Calculated properties

kesterite Cu2ZnGeS4 (I-4) by PBE → ΔEf -0.5 eV atom⁻¹
hexagonal RuMgLa (P-62m) by r²SCAN → Bader volume averaged over La sites 23.2 Å3, Bader volume averaged over Mg sites 7.4 Å3, Bader volume averaged over Ru sites 35.4 Å3
(100)-oriented orthorhombic Pt2LaGe surface (Pnma), 11.4 Å thick film by r²SCAN → calculated E_gap 0.0 eV
tetragonal InPt5Ge (P4/mmm) by HSE06 → ΔEf -0.6 eV atom⁻¹
CsRbIn2I6 (R3) by r²SCAN+rVV10 → ΔEf -1.0 eV atom⁻¹
NbMnP (Pnma) by r²SCAN → absolute value of the nuclear quadrupole coupling constant of manganese 16.3 MHz, highest pure quadrupole resonance frequency of manganese 4.79 MHz, Vzz(P) -1.26 ×10²¹ V/m², P quadrupolar asymmetry parameter ηQ 0.81
tetragonal AuNb2 (P4/nmm) by r²SCAN → imaginary part of the interband dielectric function at 3 eV 20, imaginary part of the interband dielectric function at 5 eV 13
hexagonal MoW3Se2S6 (P-6m2) by r²SCAN+rVV10 and r²SCAN (remark: signs depend on the cell's orientation) → piezoelectric modulus e22 -0.04 C m⁻²
monoclinic CoTb2Ge2 (C2/m) by r²SCAN → Vzz(Co) 2.18 ×10²¹ V/m², Co quadrupolar asymmetry parameter ηQ 0.73, absolute value of the nuclear quadrupole coupling constant of cobalt 22.1 MHz, highest pure quadrupole resonance frequency of cobalt 4.47 MHz
orthorhombic RuCuF7 (Imma) by HSE06 → calculated E_gap 3.1 eV
trigonal Sn2CoLa6S14 (P3) by r²SCAN → ΔEf -1.8 eV atom⁻¹
tetragonal Zr3Ba4Se10 (I4/mmm) by MACE-MPA-0 (machine-learned potential) → K0 51 GPa
ZrTiTe4 (P2/m), -2.4% biaxial strain in the (100) plane by r²SCAN+rVV10 → calculated E_gap 0.0 eV
GdLu2Al5O12 (I4122) by an estimate of Ce³⁺'s light (PBEsol ΔSCF and a learned potential's force constants, scaled to measurement) → predicted energy of the 5d–4f luminescence of Ce³⁺ 2.39 eV
Co5Al7 (Amm2) by MACE-MPA-0 (machine-learned potential) → ΔEf -0.3 eV atom⁻¹
YNiGa2 (Cmcm) by PBEsol → ΔEf -0.7 eV atom⁻¹
chalcopyrite GaLiTe2 (I-42d) by LAK → atomic volume 32 Å³ per atom
rhombohedral CaPdB2O6 (R-3), free carriers (electrons) by HSE06+SOC → Seebeck coefficient α for a doping density of 1e+18/cm³ at 600 K -815 μV K⁻¹, Seebeck coefficient α for a doping density of 1e+19/cm³ at 600 K -617 μV K⁻¹, Seebeck coefficient α for a doping density of 1e+20/cm³ at 600 K -418 μV K⁻¹, Seebeck coefficient α for a doping density of 1e+21/cm³ at 600 K -221 μV K⁻¹
monoclinic GaAlSb2O8 (P2), -1% (001) biaxial strain by r²SCAN → εs 11
orthorhombic LiN (Immm) by r²SCAN → reflectance at 450 nm 56 %, reflectance at 550 nm 53 %, reflectance at 633 nm 56 %, reflectance at 650 nm 55 %
monoclinic Be2B3C2N7 (Cm) by rev-vdW-DF2 → net magnetization 0.0 Bohr magnetons per atom
Ba4YSbO8 (Cmmm) by r²SCAN+SOC → hole-band spin splitting 0.00 meV, valence-band spin-splitting coefficient α 0.00 eV Å, CB spin splitting 0.00 meV, SOC-induced spin-splitting parameter α (conduction band) 0.00 eV Å
triclinic C24H44Cu2O10 (P-1) by r²SCAN+rVV10 → K0 8 GPa
rhombohedral Pt9GdMg2 (R-3m) by MS-B86bl → ΔEf -0.7 eV atom⁻¹